DFT results

The (10-10) surface of MgLaPd [P-62m] (6.6 Å film) was studied in HISS, where its calculated band gap equals 0.0 eV.
Mg2Ti2XeF14 [P-1] was studied in HSE06, where its calculated band gap equals 4.9 eV.
Within HSE06, Eu5Zr3S12 [P-62m] is found to have a calculated band gap of 0.0 eV.
Within HSE06, a (110)-oriented surface of MgZr2Mo [P4/mmm] (slab thickness = 7.2 Å) is found to have a calculated band gap of 0.0 eV.
Within HSE06, Pd6Sn2Ge [P-62m] is found to have a calculated band gap of 0.0 eV.
NaBa2Cu3S5 [C2/m] (on the r2SCAN structure) was studied in CAM-B3LYP, where its calculated band gap equals 4.4 eV.
La3BiS6 [R-3] was studied in HSE06, where its calculated band gap equals 3.1 eV.
Within B3LYP, Al6PAs2Sb3 [Cm] is found to have a calculated band gap of 1.8 eV.
Ca2NiGe [R3m] was studied in r²SCAN+rVV10, where its calculated band gap equals 0.0 eV.
Ag3AuTeSe [Cm] was studied in HSE06+D3(BJ), where its calculated band gap equals 0.9 eV.
Within r²SCAN, HfZr6Al [P4/mmm] is found to have a calculated band gap of 0.0 eV.
Measurements on unstrained SrCuSF (P4/nmm) find a band gap of 3.1 eV. Within M08-SO, SrCuSF [P4/nmm] (uniaxial ε_[001] = -3.6%, ε_⊥ = 0) is found to have a calculated band gap of 5.6 eV.
Within HSEsol, MgHgSn2P4 [I-4] is found to have a calculated band gap of 1.2 eV.
Li3Nb7O19 [P6_3/m] was studied in HSE06, where its calculated band gap equals 3.6 eV.
Within HSE06, Rb2NaBiF6 [Fm-3m] is found to have a calculated band gap of 6.4 eV.
Within rMS-RPBEl, PbSi3Ge4 [P3m1] is found to have a calculated band gap of 0.0 eV.